Calculated properties

r²SCAN+rVV10 run on Ag2ZnI4 (silver zinc iodide) in Pmn2_1 finished: density-of-states mass of the electrons = 0.25 mₑ, electron mass in the lightest direction = 0.23 mₑ, electron mass in the heaviest direction = 0.29 mₑ, electrons' distance to the next band at their edge = 0.84 eV, density-of-states mass of the holes = 1.48 mₑ, hole mass in the lightest direction = 0.79 mₑ
r²SCAN+U run on NaMnVO4 (sodium manganese vanadium oxide) in Fdd2 finished: density = 3.62 g/cm³
DFT-r2SCAN run on intermetallic SrPb2Sn in P3m1, species: O2 finished: energy given off on taking up O2 = 8.28 eV per molecule, mass that the first step takes up as O2 = 0.9 %
DFT-PBE run on intermetallic CaZn in Pm-3m finished: formation energy = -0.24 eV per atom
DFT-PBEsol run on WCrP2 in P63/mmc, wavelength: 633, thickness: 10 finished: share of sunlight that a flat surface absorbs = 48 %, share of daylight that a film 10 nm thick passes = 29 %, width of the hyperbolic range of photon energy = 0.00 eV
DFT-r2SCAN run on LiPd2GaO6 (lithium palladium gallium oxide) in C2/m finished: density = 5.61 g/cm³, cohesive energy = 4.11 eV/atom
DFT-r2SCAN run on K2NiF4-type Rb2MgF4 finished: electronic permittivity by r2SCAN = 2.07
r²SCAN+rVV10 run on Cs2Ca(TeO3)2 in R-3m finished: density = 4.87 g/cm³, cohesive energy = 4.25 eV/atom
DFT-PBE run on intermetallic AuSn2 in Fm-3m finished: volume = 26.6 Å³ per atom; vs expt.: AuSn2 (Pbca): volume 23.72 Å³/atom (diffraction)
r²SCAN+U run on WF3 (tungsten fluoride) in Fd-3m finished: density = 4.65 g/cm³, energy above competing phases = 29 meV/atom
TPSS run on MgBe2N2 (magnesium beryllium nitride) in P-3m1, ε_[0001] = +0.5%, uniaxial finished: volume = 7.7 Å³ per atom; vs expt.: unstrained MgBe2N2 (P-3m1): volume 7.70 Å³/atom (diffraction)
DFT-PBE run on cubic ZrN, (110) surface, slab thickness = 11.4 Å finished: mean distance to the nearest neighbour = 2.223 Å, distance between the film's outermost nuclei = 9.557 Å, shortest distance between two atoms = 2.168 Å
SevenNet-l3i5 (machine-learned potential) run on intermetallic CuSn3 in P4/mmm (remark: doubtful: it relaxed to a cell whose proportions differ from the given one's by over 8%) finished: volume = 23.7 Å³ per atom
DFT-r2SCAN run on Na in Im-3m finished: phonon-limited resistivity at 300 K = 3.0 μΩ cm; vs expt.: resistivity 4.7 μΩ cm (bcc, 293 K)
optB86b-vdW run on InTeCl in Pm finished: theoretical band gap = 1.25 eV
DFT-PBEsol run on γ-Mg2SiO4, ε_[001] = +0.8%, uniaxial finished: lowest optical phonon at the zone centre (negative if imaginary) = 198.0 cm⁻¹, mean lattice thermal conductivity at 300 K = 30.04 W/(m K), lattice thermal conductivity across the c axis at 300 K = 30.45 W/(m K), lattice thermal conductivity along the c axis at 300 K = 29.22 W/(m K), mean lattice thermal conductivity at 300 K with a single isotope of each element = 30.90 W/(m K); vs expt.: unstrained Mg2SiO4 (forsterite, Pnma): thermal conductivity 3 W/(m K) (ceramic, 298 K), thermal conductivity 3 W/(m K) (ceramic, approximate typical value), thermal conductivity 3.3 W/(m K) (ceramic)